Computed values

At the r²SCAN level, SbP3O9 in Cc shows a shear elastic modulus of 21.2 GPa, a Young's modulus of 54.8 GPa, a transverse contraction ratio of 0.29, a D<sub>calc</sub> of 3.07 g/cc, a bulk modulus (K) of 41.9 GPa and a universal anisotropy index (5G_V/G<sub>R</sub> + K<sub>V</sub>/K<sub>R</sub> − 6) of 1.5. According to r2SCAN+U, Rb<sub>2</sub>FeNpO<sub>6</sub> in No. 225 has a Rb-site V<sub>zz</sub> of 0.011 ×10²¹ V/m², a (V<sub>xx</sub> − V<sub>yy</sub>)/V<sub>zz</sub> at the Rb site of 0.00, a Rb quadrupolar coupling magnitude of 0.034 MHz, a position of the highest-frequency peak in the rubidium NQR spectrum of 0.017 MHz, a Fe-site V<sub>zz</sub> of -0.043 ×10²¹ V/m² and a (V<sub>xx</sub> − V<sub>yy</sub>)/V<sub>zz</sub> at the Fe site of 0.00. At the HSEsol level, CaSi<sub>2</sub>B<sub>2</sub>O<sub>8</sub> in No. 62 shows a volume per atom of 10.3 Å³/atom. Experimentally, it has a volume of 10.46 Å³/atom (diffraction). According to r²SCAN, BaRh<sub>12</sub>P<sub>6</sub> in No. 166 has an interband imaginary permittivity ε″ at 3 eV of 13 and an interband imaginary permittivity ε″ at 5 eV of 8.3. According to r2SCAN+rVV10, K2TlBi in Fm-3m has a D<sub>calc</sub> of 5.76 g/cc, a decomposition energy ΔE<sub>d</sub> (compound minus competing phases) of 80 meV per atom and a cohesive energy of 2.01 eV/atom. At the r²SCAN level, the (110) surface of antiperovskite Mn3NiN in Pm-3m (ending in half a plane of Mn over MnNiN) shows a magnetization integrated within the sphere around each topmost Mn atom of 3.77 μB and a magnetization integrated within the sphere around each topmost Ni atom of 0.27 μB. According to GGA-PBEsol, HfSn<sub>2</sub> in No. 63 (-0.75% equibiaxial strain in (001)) has a lowest optical phonon frequency at Γ (imaginary shown as negative) of 62.25 1/cm. At the r2SCAN+rVV10 level, rhombohedral Pd<sub>20</sub>Te<sub>7</sub>(01-12) on orthorhombic La<sub>2</sub>TiO<sub>5</sub>(100) (remark: this method failed a lab check: work of separation) shows a work of separation W<sub>sep</sub> of 1.16 J m-2.